When BiTaO4 (P-1) is measured, the band gap is 2.77 eV (powder, UV-visible diffuse reflectance). When BiTaO4 (phase not stated) is measured, the density is 9.149 g/cm³ (from XRD lattice parameters). HSE06 predicts that BiTaO4 (space group I41/a) has a theoretical direct gap E$_g$^dir of 4.81 eV, a ρ$_{calc}$ of 9.41 g/cm³ and an energy relative to the most stable decomposition products of 79 meV atom⁻¹. HSE06 multiphonon capture (equal parabolas, linear coupling) plus radiative capture predicts that carbon in Al$_8$Ga$_{28}$N$_{36}$ has a log₁₀ of the hole capture coefficient C$_p$ of -6.75 cm³/s. r2SCAN gives sodium lutetium fluoride (NaLuF$_4$) (space group #140) a net spin moment of 0.00 Bohr magnetons per atom. HSE06+D3 predicts that calcium gallium fluoride (CaGaF$_5$) (space group #15) has a theoretical direct gap E$_g$^dir of 8.50 eV, a ρ$_{calc}$ of 3.50 g/cm³ and an energy relative to the most stable decomposition products of -4 meV atom⁻¹. As measured, BeI2 (Ibam) has a density of 4.325 g/cm³ (orthorhombic, 298 K) and a = 6.025, b = 11.316, c = 6.035 Å (diffraction, on the paper's own axes). PBE+D3(BJ) gives α-BeI2 (space group Ibam) a ρ$_{calc}$ of 4.358 g/cm³, a mean distance to the closest neighbouring atom of 2.419 Å, a unit-cell edge length a of 5.944 Å, a cell length b of 11.28 Å, a c lattice constant of 5.978 Å and a ⟨d⟩ from the I site to its 2 NNs of 2.419 Å. r2SCAN predicts that tetragonal PtS has a mean surface energy of the equilibrium morphology of 0.98 J/m^2, a percentage area of the main crystallographic form in the equilibrium habit of 83 %, a Wulff shape flatness of 1, an elongation of the equilibrium crystal shape of 1.12, a sphericity of the Wulff shape of 0.89 and a 5 nm particle formation energy of -0.392 eV/atom. PBEsol predicts that YbNiPF (space group #129) has a Hubbard-I f-to-conduction-band excitation energy of 0.3 eV. r2SCAN predicts that pyrite-type PtSb$_2$ (space group #205) has a negative of the ratio of the real to the imaginary part of the permittivity at 633 nm of 0.00, an optical reflectivity at a wavelength of 633 nm of 56 % and a luminous transmittance in daylight (10 nm film) of 11 %. PBE gives BaV2H2 (space group P-3m1) a cell volume per atom of 16.8 Å3/atom. HSE06 gives sodium hafnium niobium oxide (Na$_5$HfNb$_3$O$_{12}$) (space group #143) a theoretical E$_{gap}$ of 3.74 eV. r2SCAN gives SrRh$_3$Pt$_2$ intermetallic (space group #191) an E$_f$ of -0.28 eV/atom. r2SCAN+rVV10 gives KPbLaF6 (space group P-6) a cell volume per atom of 15.2 Å3/atom. HSE06+D3 gives LuYCBr2 (space group P3m1) a theoretical E$_{gap}$ of 1.53 eV. LDA gives delafossite CuScO2 (space group R-3m) an electron band mass of 0.62 mₑ. r2SCAN+rVV10 predicts that Ba$_2$CdI$_3$Br$_3$ (space group #157) has a cell volume per atom of 35.5 Å3/atom. r2SCAN predicts that thallium zinc chloride (TlZnCl$_3$) (space group #63) has a ρ$_{calc}$ of 5.23 g/cm³, an energy relative to the most stable decomposition products of 53 meV atom⁻¹ and an E$_{coh}$ of 2.77 eV/atom.